DFT results

anti-La2O3-type Mg₃Sb₂
functional: GGA-PBEsol
lowest zone-centre optic mode frequency (negative when imaginary): 75.15 1/cm
average κ_L at 300 K: 1.701 W m-1 K-1
κ_L (⊥ c, 300 K): 1.669 W m-1 K-1
c-axis lattice thermal conductivity at 300 K: 1.765 W m-1 K-1
average lattice thermal conductivity of the isotopically pure crystal at 300 K: 1.709 W m-1 K-1
measured: thermal conductivity = 1.4 W/(m K) (300 K, lattice part, p-type, approximate), thermal conductivity = 1.55 W/(m K) (single crystal, in the basal plane, steady state below 300 K), thermal conductivity = 1.4 W/(m K) (300 K, lattice part, undoped p-type, approximate)

orthorhombic CrNbO₄ (chromium orthoniobate) (Cmmm)
functional: r²SCAN+rVV10
largest atom-resolved magnetic moment: 2.40 μ_B
μ_0M_s: 0.00 T
energy change from FM to the most stable non-FM ordering: -5 meV per magnetic atom

tetragonal Cs₄Au₃F (I4̄m2)
functional: r²SCAN+rVV10
net spin moment: 0.00 μ_B/atom

cubic BN (boron nitride) (F4̄3m), (001)-plane biaxial strain: +1%
functional: non-SCC DFTB (tight binding)
electron effective mass: 0.56 m₀

NbCoP2 (P-6m2)
functional: GGA-PBEsol
ρ: 6.56 g/cm^3
electronic density of states at the Fermi level N(E_F): 0.46 per eV per atom

NpO2F2 (R-3m)
functional: r²SCAN+rVV10
theoretical min. direct gap: 0.95 eV

trigonal NiCuAl₃ (P3m1)
functional: EAM (force field)
cell volume per atom: 15.9 A^3/atom

NaZnGe (P63/mmc)
functional: GGA-PBE
ρ: 4.42 g/cm^3
energy above the lowest-energy combination of other phases: 71 meV/atom
cohesive energy: 2.02 eV/atom
electronic density of states at the Fermi level N(E_F): 0.36 per eV per atom

tetragonal Ti₂RuAl₅ (P4/mmm)
functional: GGA-PBEsol
elastic constant C33: 177.5 GPa
elastic constant C44: 84.96 GPa
Poisson's ratio (Voigt–Reuss–Hill average): 0.284
speed of sound (longitudinal, polycrystalline): 6.859 km/s
transverse elastic wave velocity in the polycrystal: 3.767 km/s
Debye temperature from elastic constants: 505.7 K

orthorhombic Rb₂TlPdCl₅ (Cmmm)
functional: r2SCAN meta-GGA
theoretical VBM–CBM gap: 0.90 eV

luzonite-type In₀.₂₅Ga₀.₇₅P (P4̄3m)
functional: GFN1-xTB (tight binding)
cell volume per atom: 23.1 A^3/atom

monoclinic NaBiO₂ (C2/c)
functional: GGA-PBE
net spin moment: 0.00 μ_B/atom

rhombohedral Ba₃Dy₄O₉ (R32)
functional: HSE06 hybrid DFT
remark: 4f levels left out
theoretical min. direct gap: 4.78 eV

Mn8Ir2Pt7Ga2 (I4mm)
functional: r2SCAN meta-GGA
ρ: 13.58 g/cm^3
cohesive energy: 5.12 eV/atom
electronic density of states at the Fermi level N(E_F): 0.451 per eV per atom

monoclinic Lu(SeO₃)F (P2₁/m)
functional: r2SCAN meta-GGA
static ε_r: 7.7

hexagonal close-packed elemental magnesium
functional: DFT-LDA
cell volume per atom: 21.5 A^3/atom
measured: volume = 23.79 Å³/atom (diffraction)